According to r2SCAN, CuHgF3 (space group P-1, #2) has a separation of the two highest valence bands in the VBM spin channel of 0.20 eV.

At the r2SCAN+rVV10 level, Tl2IrBr2Cl4 (space group C2/m, #12) shows a g(E_F) of 0.60 per eV per atom.

At the HSE06 level, MnAl (space group Pm-3m) (+2.4% biaxial strain in the (001) plane, other dimensions held) shows a density of electronic states g(E) within roughly 0.2 eV on either side of the Fermi level of 0.317 states/eV per atom, a spin polarization near E_F of -55.63 % and a maximum spin magnetic moment on a single atom of 3.987 Bohr magnetons. In experiments on unstrained MnAl (τ, P4/mmm), the ordered moment is 1.94 μB (for Mn).

According to r2SCAN, MgCuZn11 (space group C2/m, #12) has a resistivity–mean free path product along the worst axis of 10.4 ×10⁻¹⁶ Ω m².

At the r2SCAN+rVV10 level, Ge–Ta–O glass (17.1 at.% Ge, 14 at.% Ta and 69 at.% O) (remark: a learned potential made the glass; this method failed its lab check; its conductivities tend to be low) shows an AF thermal conductivity at 100 K of 0.351 W/mK, an AF thermal conductivity at 150 K of 0.457 W/mK, an AF thermal conductivity at 200 K of 0.528 W/mK, an AF thermal conductivity at 250 K of 0.580 W/mK, an AF thermal conductivity at 400 K of 0.671 W/mK and an AF thermal conductivity at 500 K of 0.703 W/mK.

At the r2SCAN + spin-orbit coupling level, Rb2OsO2Cl4 (space group I4/mmm, #139) shows a valence-band spin splitting of 0.00 meV, a k-linear spin-splitting coefficient of the valence band of 0.00 eV Å, a CB spin splitting of 0.00 meV and a spin-splitting coefficient α_CB of 0.00 eV Å.

According to HSEsol, orthorhombic lithium gallium sulfide has a theoretical minimum direct band gap of 4.26 eV. Experimentally, it has a band gap of 4.15 eV (orthorhombic Pna21, single crystal, optical absorption).

According to r2SCAN, Zn2In2O5 (space group P63/mmc) has a vibrational frequency with the highest IR intensity of 307 cm-1, an intensity of the strongest IR band of 2546 km/mol, a ΣI_IR of 5116 km/mol and a maximum polar LO phonon wavenumber of 730 cm-1.